| Compound | Space group | Theory | Energy of Mn²⁺'s emission [eV] |
|---|---|---|---|
| rhombohedral Ca4ZnO5 | R-3m | a hybrid's calculation of manganese's light (HSE06 ΔSCF on r2SCAN+U's structure, scaled to measurement) | 1.664 |